## CsRbIn2F6 [R3]
hybrid DFT (HSE06) results
theoretical E_gap: 4.1 eV

## Fe3CrO6 [C2]
r²SCAN+U results
volume per atom: 11 Å³ per atom

## W3Nb [Pm-3m]
PET-MAD-S 1.6 (machine-learned potential) results
lowest zone-center optical phonon frequency (negative if imaginary): 118.4 1/cm

## CsCl-type BePd
DFT-LDA results
νH: 0.338
longitudinal sound velocity vl (polycrystalline): 5.857 km s⁻¹
isotropic aggregate VS: 2.896 km s⁻¹
elastic Debye temperature θD: 439.0 K

## SnMoS4 [Cm], sheet, 1 layer
PBE+D3(BJ) results
cleavage energy Ecl: 0.5 J m-2

## B1 ScAs, at 8 GPa
DFT (PBEsol) results
ρ(300 K): 11 μΩ·cm
experiment: ScAs (Fm-3m) at ambient pressure: resistivity 219 μΩ cm (powder, 300 K, four-lead)

## Ca2PI [R-3m]
DFT (r2SCAN) results
mass per unit volume: 3.32 g cm⁻³
energy above the lowest-energy combination of other phases: -61 meV atom⁻¹
cohesive energy per atom: 3.84 eV per atom

## In3PAsSb [Imm2], (100) face, 6.5 Å film
hybrid DFT (HSE06) results
theoretical E_gap: 0.8 eV